1. TlIn2SnBr5 (No. 36): r2SCAN+rVV10 energy above hull 98 meV/atom, cohesive energy 2.80 eV/atom, density 4.85 g/cm³, formation energy with spin-orbit coupling -0.714 eV/atom
2. Sr2GaSiP (No. 11), La on the Sr site (La_{Sr}), 2e site at (0.23, 0.25, 0.96), most favorable growth conditions for the defect: r2SCAN+rVV10 with HSE06 band edges (remark: further charges may be stable) formation energy with Fermi level at valence band top (charge +1) 0.28 eV, formation energy with Fermi level at valence band top (charge 0) 0.71 eV
3. Rh2Co4AlGa5 (No. 139): hybrid DFT (HSE06) net magnetic moment 0.35 μB per atom
4. Sr8ZnGa2 (No. 12): DFT (r2SCAN) elastic constant (C44) 16.4 GPa, elastic constant (C55) 6.6 GPa, elastic constant (C66) 18.1 GPa, elastic constant (C15) -3.4 GPa, elastic constant (C25) -0.4 GPa, elastic constant (C35) -1.8 GPa
5. KH2PO3Se (Cm): MACE-MPA-0 (machine-learned potential) formation energy -1.58 eV per atom
6. Li2Sb (No. 190), As on the Sb site (As_{Sb}) (11-fold site), substitution level 1/12: MACE-MPA-0 (machine-learned potential) substitution energy -0.13 eV
7. Ni7Co2O9 (No. 225): DFT (r2SCAN) calculated band gap 1.38 eV
8. NaOH·H2O (No. 61): r2SCAN+rVV10 rms displacement at 298 K (Na, a) 0.131 Å, rms displacement at 298 K (Na, b) 0.149 Å, rms displacement at 298 K (Na, c) 0.127 Å, rms displacement at 298 K (O, a) 0.136 Å, rms displacement at 298 K (O, b) 0.157 Å, rms displacement at 298 K (O, c) 0.129 Å
9. BaIr2Al9 (No. 191): r2SCAN, from the Fermi surface mean plasma frequency 3.28 eV
10. Cs2NpSe3 (No. 12): r2SCAN+rVV10 shifted to the HSE06 gap calculated onset above band gap 0.06 eV, onset of direct absorption at 10 per μm 2.42 eV, direct absorption at 589 nm 0.97 per μm, efficiency of an ideal solar cell 0.5 μm thick by direct absorption 20.0 %
11. Mg6Pd2Al (No. 164): DFT-PBEsol lowest optical phonon at the zone centre (negative if imaginary) 54.56 cm⁻¹
12. CsAcGeO4 (No. 11): DFT (r2SCAN) electrons per atom (filled shells, Ge 4s) 0.5, band centre from the valence band top (filled shells, Ge 4s) -5.74 eV, electrons per atom (filled shells, Ge 4p) 1.0, band centre from the valence band top (filled shells, Ge 4p) -2.98 eV, electrons per atom (filled shells, O 2p) 5.0, band centre from the valence band top (filled shells, O 2p) -1.37 eV
13. ZrNbC2 (No. 141): DFT (r2SCAN) ratio of the second-greatest to the greatest of the three principal plasma energies 1, share of sunlight that a flat surface absorbs 48 %, transmittance of daylight through a film 10 nm thick 48 %, plasmonic quality −ε1/ε2 at 633 nm 0.00, reflectance at 633 nm 28 %, contrast of the reflectance between polarisations at 633 nm 1 points
14. Tl2UTe2O8 (No. 2): DFT (r2SCAN) energy above hull 0.0 meV/atom, cohesive energy 4.59 eV/atom, density 7.02 g/cm³, formation energy with spin-orbit coupling -1.724 eV/atom
15. CrSCl, sheet, two layers, parallel, Cl over Cl: r2SCAN+rVV10 largest spin moment on one atom 2.919 μB, binding energy of the two layers 0.238 J/m²
16. Sr2SnO4 (No. 138), free carriers (electrons): r2SCAN+SOC highest power factor over relaxation time (300 K) 2.7 ×10¹⁰ W/(m K² s), highest power factor over relaxation time (600 K) 7.4 ×10¹⁰ W/(m K² s), highest power factor over relaxation time (900 K) 13 ×10¹⁰ W/(m K² s)
17. V6IrGe (Pm-3): PET-OMat-S (machine-learned potential) formation energy -0.41 eV per atom
18. C8H6N6O5 (No. 2): r2SCAN+rVV10 electrons per atom (filled shells, C 2p) 2.6, band centre from the valence band top (filled shells, C 2p) -4.74 eV, electrons per atom (filled shells, H 1s) 0.7, band centre from the valence band top (filled shells, H 1s) -5.31 eV, electrons per atom (filled shells, O 2p) 4.3, band centre from the valence band top (filled shells, O 2p) -3.01 eV
19. Ba6P3N (No. 148): r2SCAN+rVV10 elastic constant (C15) 3.9 GPa
20. ZnSiSe3 (No. 8): r2SCAN+rVV10 density 4.68 g/cm³, cohesive energy 3.48 eV/atom
21. 2H-AlP, under biaxial strain of +1% in the (0001) plane: PBEsol on HSE06 bands+SOC electron mobility at 300 K (mean over directions) 317.2 cm²/(V s), electron mobility at 300 K (in the strained plane, on average) 410.8 cm²/(V s), electron mobility at 300 K (normal to the strained plane) 129.9 cm²/(V s), hole mobility at 300 K (mean over directions) 94.07 cm²/(V s), hole mobility at 300 K (in the strained plane, on average) 93.42 cm²/(V s), hole mobility at 300 K (normal to the strained plane) 95.37 cm²/(V s) [experimental value: unstrained AlP (F-43m): electron mobility = 80 cm²/(V s) (295 K, Hall mobility)]
22. Ag2SeF6 (C2/m), holes: HSE06+SOC Seebeck coefficient at 900 K (doping 1e+18 per cm³) 742 μV/K, Seebeck coefficient at 900 K (doping 1e+19 per cm³) 544 μV/K, Seebeck coefficient at 900 K (doping 1e+20 per cm³) 348 μV/K, Seebeck coefficient at 900 K (doping 1e+21 per cm³) 167 μV/K
23. Ti5Co4Al (No. 123): DFT (r2SCAN) shear modulus 81.5 GPa, Young's modulus 207 GPa, Poisson ratio 0.27, density 6.00 g/cm³, hydrostatic bulk modulus 150 GPa, universal anisotropy index 0.21
24. PtZnIn (No. 216): DFT (r2SCAN) interband ε2 (0.5 eV) 10, interband ε2 (0.75 eV) 30, interband ε2 (1 eV) 32, interband ε2 (1.25 eV) 31, interband ε2 (1.5 eV) 21, interband ε2 (2 eV) 6.2
25. VMoNi2 (No. 123): DFT (r2SCAN) width of hyperbolic range 0.00 eV, mean interband ε2 from 800 to 2500 nm 55
26. TaWSiC3 (No. 8): PET-OMAD-S (machine-learned potential) shear modulus (Hill average) 67.13 GPa, Young's modulus (Hill average) 183.2 GPa, Poisson's ratio (Hill average) 0.364, longitudinal speed of sound in a polycrystal 5.718 km/s, transverse speed of sound in a polycrystal 2.642 km/s, elastic Debye temperature 383.4 K
27. C19H14Cl2O2 (P-1): r2SCAN+rVV10 mean Bader charge (O) -1.14 e, mean Bader charge (Cl) -0.28 e
28. C5H4MnN2O5 (P21): r2SCAN+rVV10 distance to the next valence band of its spin 0.22 eV
29. NaMg2AlS4 (No. 121): r2SCAN shifted to the HSE06 gap onset of direct absorption at 1 per μm 4.63 eV, calculated onset above band gap 0.16 eV, onset of direct absorption at 10 per μm 5.25 eV, direct absorption at 589 nm 0.00 per μm, efficiency of an ideal solar cell 0.5 μm thick by direct absorption 0.0 %
30. CaYSn2 (No. 123), As on the Sn site (As_{Sn}), substitution level 1/16: WC density of states within about 0.4 eV of the Fermi level 0.605 states/eV per atom
31. BeCN2 (No. 119), Fe on the Be site (Fe_{Be}), μi fixed by the host's decomposition phases: r2SCAN with HSE06 band edges (remark: further charges may be stable) formation energy with Fermi level at valence band top (charge +1) -0.17 eV, formation energy with Fermi level at valence band top (charge 0) 1.11 eV, formation energy with Fermi level at valence band top (charge -1) 4.54 eV, formation energy with Fermi level at valence band top (charge -2) 9.27 eV, formation energy with Fermi level at valence band top (charge -3) 14.10 eV
32. CaNiRuGe2 (I-4m2): vdW-DF3-opt1 density of states within about 0.4 eV of the Fermi level 0.441 states/eV per atom